Experimental results

## ZnCr2Se4 (cubic, Fd-3m, 56 atoms per cell)
Experimental results
unit cell volume: 1139 Å³

## C5H4NO2 (P21, 48 atoms per cell, 120 K, diffraction)
Experimental results
unit cell volume: 465.9 Å³